Computed values

| crystal | space group | case | theory | remark | result | measured |
|---|---|---|---|---|---|---|
| InGaAlP3 | Cm | - | DFT-LDA | - | calculated smallest direct gap 0.911 eV | - |
| CoCuGa2 | Fm-3m | at the lattice parameters of CoCuAl2 | GGA-PBE | - | density of states within about 0.2 eV of the Fermi level 0.509 states/eV per atom; mean Fermi velocity 5.796 10⁵ m/s; largest spin moment on one atom 0.000 μB | - |
| VNbCB | R3m | - | GGA-PBEsol | - | resistivity at 300 K 36.4 μΩ cm | - |
| ScZnGa | Pnma | - | r²SCAN | the magnetic order is undecided | largest atomic moment 0.11 μB; magnetisation 0.04 T; size of the spin polarisation at Fermi level 17 %; lead of parallel spins over the best other order 3 meV per magnetic atom | - |
| Pt2MnAl | Fm-3m | - | r²SCAN | - | volume 14.7 Å³ per atom | - |
| barium titanate (BaTiO3) | Pm-3m | at the lattice parameters of SrTiO3 | GGA-PBEsol | doubtful | lowest optical phonon at the zone centre (negative if imaginary) 97.01 cm⁻¹ | - |
| MoO2(OH)2 | Cmc2_1 | - | r2SCAN+D4 | - | formation energy -1.61 eV per atom | MoO2(OH)2 (phase not stated): formation enthalpy = -1075 kJ/mol (298 K) |
| TaNb2C3 | P-3m1 | - | GGA-PBEsol | - | lowest optical phonon at the zone centre (negative if imaginary) 124.7 cm⁻¹; resistivity from phonons at 300 K (in the basal plane) 19.06 μΩ cm; resistivity from phonons at 300 K (along c) 19.23 μΩ cm; electron-phonon coupling constant λ 0.766; electrons' mean free path at 300 K 4.237 nm | - |
| zinc cadmium selenocyanate (CdZn(SeCN)4) | I-4 | - | r²SCAN | - | volume 22.1 Å³ per atom | volume = 21.24 Å³/atom (291 K, diffraction) |
| Na2Ag | I4/mcm | - | r²SCAN | - | volume 26.6 Å³ per atom | - |
| cristobalite-type BPO4 | I-4 | at 1.5 GPa | GGA-PBEsol | - | change in volume -2.729 % | - |
| scandium tantalate (ScTaO4) | C2/c | - | r²SCAN | - | volume 11.0 Å³ per atom | - |